DFT results

Zr(0001) bonded to CaWO4(001) by r²SCAN+rVV10 with HSE06 band edges -> n-type Schottky barrier 1.12 eV
Br2Cs2F4Pt (I4/mmm, no. 139) by r²SCAN+rVV10 -> principal EFG component V_zz at the Cs site 7.96 ×10²¹ V/m², asymmetry parameter of the electric field gradient at Cs 0.00, size of the Cs NMR quadrupolar coupling C_Q 0.660 MHz, highest NQR transition frequency for Cs 0.141 MHz, principal EFG component V_zz at the Br site 55.5 ×10²¹ V/m², asymmetry parameter of the electric field gradient at Br 0.00
ordered inverse spinel zinc orthotitanate, point defect Al(Zn), site 4a: 0 0.24 0 by r²SCAN with HSE06 band edges (remark: further charges may be stable) -> emission linewidth at 300 K for hole capture by the 0 charge state 0.58 eV
parawollastonite (calcium metasilicate), point defect Cl(O), Wyckoff position 4e (0.24, 0.63, 0.01), at the chemical potential limit most favorable to the defect by r²SCAN with HSE06 band edges -> formation energy E_f of the defect with charge +1 for a Fermi level at the top of the valence band -1.79 eV, formation energy E_f of the defect with charge 0 for a Fermi level at the top of the valence band 3.30 eV, formation energy E_f of the defect with charge -1 for a Fermi level at the top of the valence band 8.13 eV
Cs3Pr2PmS6 (C2/m), Pr vacancy, in the growth that favours it most by r²SCAN+rVV10 with HSE06 band edges (remark: further charges may be stable) -> formation energy E_f of the defect with charge +3 for a Fermi level at the top of the valence band 1.08 eV, formation energy E_f of the defect with charge +2 for a Fermi level at the top of the valence band 1.79 eV, formation energy E_f of the defect with charge +1 for a Fermi level at the top of the valence band 2.35 eV, formation energy E_f of the defect with charge 0 for a Fermi level at the top of the valence band 3.90 eV, formation energy E_f of the defect with charge -1 for a Fermi level at the top of the valence band 4.91 eV, formation energy E_f of the defect with charge -2 for a Fermi level at the top of the valence band 6.22 eV
HfSnY (P4/nmm, no. 129) by DFT-r2SCAN -> principal EFG component V_zz at the Sn site 0.58 ×10²¹ V/m², asymmetry parameter of the electric field gradient at Sn 0.00
Li3MnO6Ru (C2, no. 5) by DFT-HSE06 -> calculated smallest direct band-gap energy E_g,dir 3.06 eV
Ca6CuZn5 (Cmmm) by DFT-r2SCAN -> λ at the reflectance dip 610 nm, reflectivity at the dip 45 %
cubic InAs(100)/cubic PbS(100) heterostructure by r²SCAN+rVV10 with HSE06 band edges -> valence-band offset (film minus the substrate) 0.198 eV
Ni(111) bonded to BaWO4(001) by r²SCAN+rVV10 -> interfacial distance 2.13 Å
ZrPd5Sb (P4/mmm) by DFT-r2SCAN -> real dielectric function ε_1(633 nm) 8.6, ε_2 at 633 nm 32
Sb2S3 (P21/m) by r²SCAN+SOC (remark: The undoped crystal's own electrons and holes change the coefficient by 10 μV/K or more up to 10¹⁸ per cm³ at 900 K, and the second set's often at heavier doping and lower temperature too. Those values hang on the gap, and on giving electrons and holes the same relaxation time. r2SCAN usually makes a gap too narrow) -> undoped electrical conductivity over relaxation time at 600 K 0.00033 ×10¹⁸ per Ω m s, undoped electrical conductivity over relaxation time at 900 K 0.020 ×10¹⁸ per Ω m s
Br2Cs5S4Sb (Amm2, no. 38) by r²SCAN+SOC -> r2SCAN+SOC band gap 2.84 eV
CdHg2SSe2 (Cmc21, no. 36), p-type conduction by r²SCAN+SOC (remark: The undoped crystal's own electrons and holes change the coefficient by 10 μV/K or more up to 10¹⁹ per cm³ at 300 K, up to 10¹⁹ at 600 K and up to 10²⁰ at 900 K, and the second set's often at heavier doping and lower temperature too. Those values, of which some even have their sign reversed, hang on the gap, and on giving electrons and holes the same relaxation time. r2SCAN usually makes a gap too narrow. HSE06 gives these bands a gap of 0.54 eV) -> largest ratio of power factor to scattering time at 300 K 7.0 ×10¹⁰ W/(m K² s), largest ratio of power factor to scattering time at 600 K 23 ×10¹⁰ W/(m K² s), largest ratio of power factor to scattering time at 900 K 39 ×10¹⁰ W/(m K² s)
MgZnCd2Te4 (Cm), -3% biaxial strain in the (010) plane by DFT-HSE06 -> calculated band gap 1.9 eV
A15 GaMo3 by rev-vdW-DF2 -> formation enthalpy -0.2 eV/atom; vs measured: formation enthalpy = -66.4 kJ/mol, or -0.172 eV/atom (powder, high-temperature direct synthesis calorimetry)
ordered In0.6Ga0.4P (I-4m2, no. 119) by DFT-PBEsol -> frequency of the lowest Γ-point optical mode (negative values denote imaginary frequencies) 55.53 cm-1
Ba3OSi (Imma, no. 74) by r²SCAN+rVV10 -> electron effective mass for density of states calculations 0.32 m₀, effective density of states in the conduction band at 300 K 4.6e+18 per cm³, energy separation between the two lowest conduction bands 0.02 eV, m_h 0.29 m₀, m_h* (DOS) 0.38 m₀, effective density of states in the valence band at 300 K 5.8e+18 per cm³
C4S6 (P21/c, no. 14), P = 1.5 GPa by r²SCAN+D4 (remark: doubtful) -> hole effective mass (harmonic mean over directions) 1.623 m₀
orthorhombic SrGd2O4(001)/olivine-type Ca2GeO4(100) heterostructure by r²SCAN+rVV10 with HSE06 band edges (remark: 4f levels left out) -> valence-band offset (film minus the substrate) 0.94 eV, conduction-band offset (film minus the substrate) 0.58 eV
Ag5Ni3 (Amm2, no. 38) by PET-OMat-S (machine-learned potential) (remark: without LO-TO splitting) -> ω_max(Γ) 240 cm-1
Ca3CrN3 (P63/m, no. 176) by DFT-r2SCAN -> principal EFG component V_zz at the Ca site 2.29 ×10²¹ V/m², asymmetry parameter of the electric field gradient at Ca 0.24, size of the Ca NMR quadrupolar coupling C_Q 2.26 MHz, highest NQR transition frequency for Ca 0.482 MHz, principal EFG component V_zz at the Cr site 13.7 ×10²¹ V/m², asymmetry parameter of the electric field gradient at Cr 0.00
As2GaIn3Sb2 (Pmm2, no. 25), (001) in-plane biaxial strain of -1.5% by DFT-PBEsol -> V/N 29 A^3/atom
AgAl2CuS4 (I-42m, no. 121) by DFT-r2SCAN -> high-frequency relative permittivity 5.64, ionic dielectric constant 2.13, n 2.38, birefringence Δn 0.095, below-bandgap Fresnel reflectance 0.166, electronic polarizability 22.9 Å³ per formula unit
Hg3I3Sb (Pm, no. 6) by r²SCAN+rVV10 -> mean atoms-in-molecules (AIM) basin volume for Hg 28.7 Å³, mean atoms-in-molecules (AIM) basin volume for Sb 30.1 Å³, mean atoms-in-molecules (AIM) basin volume for I 48.0 Å³
AgLa2Zn5 (Cmcm, no. 63) by DFT-r2SCAN -> interband contribution to ε_2 at 0.5 eV 90, interband contribution to ε_2 at 0.75 eV 70, interband contribution to ε_2 at 1 eV 47, interband contribution to ε_2 at 1.25 eV 35, interband contribution to ε_2 at 1.5 eV 24, interband contribution to ε_2 at 2 eV 17
Ca4Mn2O7 (Cmce, no. 64) by DFT-r2SCAN -> avg. spin mag. moment per Mn (own + induced) 3.79 μB
Al2AuCuO4 (P-6m2, no. 187) by DFT-r2SCAN -> high-frequency relative permittivity 6.51, ionic dielectric constant 4.00, n 2.55, birefringence Δn 0.522, below-bandgap Fresnel reflectance 0.191, electronic polarizability 13.0 Å³ per formula unit
B2 MnRh by DFT-HSE06 (remark: not the ground state) -> calculated band gap 0.0 eV
AlFe6Ga2 (C2/m, no. 12) by DFT-r2SCAN -> d(log moment)/d(log volume) 0.55, incompressibility K 154 GPa
RuB (ruthenium monoboride) (P63/mmc, no. 194) by PET-OMat-S (machine-learned potential) -> frequency of the lowest Γ-point optical mode (negative values denote imaginary frequencies) 155.5 cm-1
CuGa2Ir2MgTi2 (P-4m2, no. 115) by DFT-r2SCAN -> shortest Ti–Cu bond length 2.62 Å, shortest Ti–Ir bond length 2.62 Å, shortest Ir–Ga bond length 2.63 Å, shortest Mg–Ga bond length 2.69 Å